Calculated properties

- CsNa4Cu3Cl12 (space group Im-3): r²SCAN average on-site plus induced spin moment μs per Cu 0.67 Bohr magnetons
- tetragonal Al2CaSiS6 (space group P4/ncc): r²SCAN atomic volume 23.4 Å³/atom
- orthorhombic Ga5AuSc6 (space group Cmmm): r²SCAN average Bader volume per Sc atom 12.0 Å^3, average Bader volume per Au atom 28.4 Å^3, average Bader volume per Ga atom 25.2 Å^3
- tetragonal GaPtRuHf (space group I-4m2): r²SCAN free-carrier plasma energy without interband screening 5.20 eV, lowest bare plasma energy over all polarisations 2.07 eV, lowest plasmon energy 17.02 eV, solar absorptance αs (opaque) 45 %, fraction of daylight transmitted by a 10-nm-thick film 21 %, width of the photon-energy range with hyperbolic dispersion 1.27 eV
- Au5Cu3 (space group P4/mmm): MACE-MPA-0 (machine-learned potential) frequency of the lowest Γ-point optical mode (negative values denote imaginary frequencies) 32.63 cm-1
- Pt3Pb/InP(001): r²SCAN specific interface energy γi -0.71 J/m2
- tetragonal Ga4Ti2Hf (space group I4/mmm): r²SCAN intraband plasma frequency 3.96 eV, rms band velocity at the Fermi level 4.03 ×10⁵ m/s, product of resistivity and mean free path 13.5 ×10⁻¹⁶ Ω m², minimum plasma frequency 3.33 eV, maximum plasma energy ħω_p 5.00 eV, product of bulk resistivity and mean free path (ρ0λ) along the optimal axis 9.01 ×10⁻¹⁶ Ω m²
- hexagonal AlCsPH (space group P6_3mc): r²SCAN with spin–orbit coupling valence-band spin splitting 18 meV, spin-splitting energy ΔE (CB) 0.00 meV
- tetradymite-type Bi2Te2Se: the study of doping limits (r²SCAN+rVV10, against HSE06's band edges) n-type Fermi-level limit below EC -0.275 eV, lowest Fermi level attainable by p-type doping, referenced to the VBM -0.16 eV
- cassiterite (SnO2), vacancy–N defect pair (V(O)–N(O)): HSE (remark: N_O–v_O(+6) may not be converged; the host may rearrange around N_O–v_O(+6); N_O(+5) can rearrange into a lower defect; N_O(+5) may not be converged; the host may rearrange around N_O(+5)) pair binding energy (EF at the VBM, > 0 is attractive) -2.26 eV
- L12 Pt3Cr: r²SCAN frequency of the lowest Γ-point optical mode (negative values denote imaginary frequencies) 121.2 cm-1
- interface between Ru(0001) and N-terminated TaN(0001) (tungsten carbide type): r²SCAN+rVV10 separation work 3.74 J/m2, work of adhesion (lesser of the work of separation and twice the metal surface energy) 3.74 J/m2, contact angle 81 °, interface distance d_int 1.70 Å
- rock-salt MnO (space group Fm-3m): revPBE+D3 (remark: D3 may have made this false) atomic volume 11.1 Å³/atom [experiment: volume = 10.98 Å³/atom (diffraction)]
- tetragonal TaCrPdO6 (space group P4_2nm): r²SCAN+U Cr spin moment magnitude (with SOC) 2.35 Bohr magnetons
- BaRhNpS3 (space group P21/m): r²SCAN magnetization 0.26 T, Fermi-level spin polarization 50 %
- orthorhombic AuSrBa2 (space group Pnna): r²SCAN 5p orbital population per Ba atom (occupied states) 6.0, centroid of the occupied Ba 5p PDOS (EF = 0) -14.71 eV, 5d orbital population per Au atom (occupied states) 9.8, centroid of the occupied Au 5d PDOS (EF = 0) -4.98 eV
- rhombohedral Fe8NbZr3 (space group R3m): r²SCAN ρλ along the worst axis 16.7 ×10⁻¹⁶ Ω m², spin polarisation of the current 5 %
- F-43m AlP(110) on I4/mmm Bi2O2Te(101): r²SCAN+rVV10 ideal work of separation (W_sep) 0.821 J/m2, smallest cross-interface atomic separation 1.73 Å, dipole-induced potential shift at the interface 1.48 eV
- orthorhombic Sn3CuLa2 (space group Fmmm): r²SCAN intraband plasma frequency 2.45 eV, rms band velocity at the Fermi level 4.05 ×10⁵ m/s, product of resistivity and mean free path 35.9 ×10⁻¹⁶ Ω m², minimum plasma frequency 2.20 eV, maximum plasma energy ħω_p 2.75 eV, product of bulk resistivity and mean free path (ρ0λ) along the optimal axis 30.6 ×10⁻¹⁶ Ω m²
- tetragonal Ba4SiAs4 (space group P4_2/nmc): r²SCAN+rVV10 average Bader volume per Ba atom 29.8 Å^3, average Bader volume per Si atom 14.0 Å^3, average Bader volume per As atom 40.7 Å^3
- rhombohedral Ba4N2HI (space group R-3m): HLE16 ⟨ε∞⟩ 4.713, polarization-averaged long-wavelength refractive index 2.171
- hexagonal AlGaSe2 (space group P-6m2), -3% (0001) biaxial strain, out-of-plane dimension fixed: HSE06+D3 computed minimum direct band gap 3.118 eV, median optical excitation energy 6.189 eV, strain energy per atom 18.50 meV atom⁻¹, half-trace of the in-plane stress tensor (compression negative) -4.119 GPa
- a-Si0.76Sr0.15Ti0.09O1.662N0.125: HSE (remark: a learned potential made the glass) computed band gap (tail states included) 3.650 eV
- γ′-Co4N, biaxially strained by +2.4% in the (001) plane: SevenNet-l3i5 (machine-learned potential) frequency of the lowest Γ-point optical mode (negative values denote imaginary frequencies) 78.67 cm-1